Calculated properties

tau-B6Co21Nb2
functional: r2SCAN+SOC
orbital moments (spins along a, Nb): -0.006 μB

Al3GaN4 (Cm), N self-interstitial (N_i)
functional: r2SCAN with HSE06 band edges
transition level below conduction band (+3/+2): 4.69 eV
transition level above valence band (+2/+1): 0.66 eV
transition level below conduction band (+2/+1): 4.23 eV
transition level above valence band (0/-1): 2.59 eV
transition level below conduction band (0/-1): 2.30 eV

scheelite-type BaO4W (I4_1/a)
functional: GGA-PBE
remark: without LO-TO splitting
highest zone-center phonon frequency: 904 cm⁻¹
measured: highest zone-centre phonon 926 cm⁻¹ (scheelite, single crystal, 300 K, Raman scattering)

stannite Cu2ZnGeS4, B substituting for Zn, 1 in 4
functional: HSE06
computed widest gap near the Fermi level: 0.286 eV
computed gap between filled and empty levels: 0.000 eV
measured: undoped Cu2ZnGeS4 (stannite, I-42m): band gap 2.25 eV (300 K, direct)

In8Sr3 (Immm)
functional: r²SCAN
absorption of a small sphere in water (400 to 700 nm): 15 μm²/μm³
absorption of a small sphere in water (700 to 1350 nm): 5.4 μm²/μm³

B5CdO10Rb3 (P2_1/c)
functional: r²SCAN
hole mass (at 3° from the normal to the bc plane): 3.5 m_e
hole mass (at 3° from c): 7.6 m_e
hole mass (along b): 47 m_e

CuIn5Pd4 (P3m1)
functional: GGA-PBEsol
formation energy: -0.24 eV per atom

IrS2Tl (P6_3/mmc)
functional: HSE06
volume: 20.4 Å³ per atom

brannerite-type MgO6V2
functional: r2SCAN+rVV10
elastic constant (C44): 46.2 GPa
elastic constant (C55): 23.7 GPa
elastic constant (C66): 43.2 GPa
elastic constant (C15): 3.0 GPa
elastic constant (C25): -43.8 GPa
elastic constant (C35): -9.7 GPa

LiCmCl4 (I4_1/a)
functional: r²SCAN
mean Bader basin volume (Li): 3.8 Å³
mean Bader basin volume (Cm): 18.6 Å³
mean Bader basin volume (Cl): 29.7 Å³

CuRhRuTa (Pmmm)
functional: r²SCAN
formation energy: -0.32 eV per atom

Fm-3m KCl(110) on I-42d CuInSe2(101)
functional: r2SCAN+rVV10
work of separation: 0.412 J/m²
shortest distance across: 2.56 Å
interface dipole: -1.56 eV